Computed values

r²SCAN run on hexagonal BaZrSi3O9 in P-6c2, calculated at 300 K finished: κ_L,a = 2.2 W m-1 K-1, b-direction phonon thermal conductivity k_ph = 2.2 W m-1 K-1, lattice thermal conductivity along the c axis = 3.4 W m-1 K-1
r²SCAN run on YCo2CP in Cmcm finished: volume dependence of the magnetic moment, ∂ln m/∂ln V = 8.83, B = 172 GPa
PET-MAD-S 1.6+D3(BJ) (machine-learned potential) run on trigonal BaSrAt4 in P-3m1, 1:1 superlattice finished: elastic modulus C44 = 7.02 GPa, isotropic Poisson ratio (VRH) = 0.311
r²SCAN run on monoclinic Pd7Al3 in C2/m finished: PDOS(E_F) of palladium 4d orbitals per eV per atom of Pd = 0.20, PDOS(E_F) of aluminum 3p orbitals per eV per atom of Al = 0.29
r2SCAN+rVV10 run on rhombohedral TlInSn2Br6 in R3 finished: conduction-band density-of-states effective mass = 3.2 mₑ, N_c at 300 K = 1.4e+20 cm⁻³, gap to the next-higher conduction band = 0.03 eV, effective mass of a hole (m*_h) = 2.4 mₑ, valence-band density-of-states effective mass = 3.3 mₑ, N_V (300 K) = 1.5e+20 cm⁻³
AM05 run on MoPt2Cu in P4/mmm finished: electronic DOS in a window of about ±0.2 eV centered on the Fermi energy = 0.529 states/eV per atom, average electron speed at the Fermi level = 5.322 10⁵ m/s
PBEsol run on orthorhombic PbHfO3 in Pnma finished: shear elastic modulus = 76 GPa, tensile modulus = 199 GPa
HSE06 run on monoclinic Tl2Pb2OsO6 in C2/m finished: theoretical energy gap for one spin direction = 1.72 eV
rVV10 run on monoclinic Cu2HfTe3 in P21/m finished: lowest Γ-point phonon frequency excluding acoustic modes (imaginary reported as negative) = 35.22 cm^-1
r2SCAN+U run on CaFe2(PO4)2(OH) in Pbam finished: incompressibility = 109 GPa
PBEsol run on Hf3Si3N8 in C2, neutral N vacancy (site 3 of 4), 28-atom cell (remark: doubtful: the moment doesn't fit the electron count, so bands are partly filled on this k-mesh) finished: total spin moment m_s of the cell = 0.777 μB, largest atomic spin magnetic moment = 0.215 μB
r²SCAN run on orthorhombic DyPdSn in Pnma finished: formation enthalpy = -0.99 eV atom⁻¹
DD-RSH-CAM run on trigonal Ba2(BO3)Br in P-3m1, bromine-site vacancy (VBr) (remark: further charges may be stable) finished: ε(0/+1) − E_v = 4.71 eV, E_c − ε(0/+1) = 2.17 eV, ε(−1/0) − E_v = 5.86 eV, E_c − ε(−1/0) = 1.02 eV
r²SCAN run on trigonal TiV3Al2C2 in P3m1 finished: average QTAIM charge of Ti = 1.37 e, average QTAIM charge of V = 1.05 e, average QTAIM charge of Al = -0.43 e, average QTAIM charge of C = -1.83 e
HSE06 run on a-W25O75 (at.%), interstitial silver (Ag_i), averaged over sites (remark: this method failed its lab check; a learned potential made the glass) finished: ε(+1/+2) − E_v = 1.05 eV, E_c − ε(+1/+2) = 2.72 eV
r²SCAN run on rock salt InAs in Fm-3m finished: shear elastic modulus = 32.6 GPa, tensile modulus = 85.1 GPa, Poisson's ratio = 0.30, volumetric mass density = 6.86 g/cc, B = 72.1 GPa, universal anisotropy = 1.0 [experiment: bulk modulus 40.6 GPa (6-coordinate, high-pressure phase); InAs (F-43m): shear modulus 29.5 GPa (isotropic average of measured elastic constants), Young's modulus 76 GPa (polycrystal), Poisson's ratio 0.3, density 5.67 g/cm³]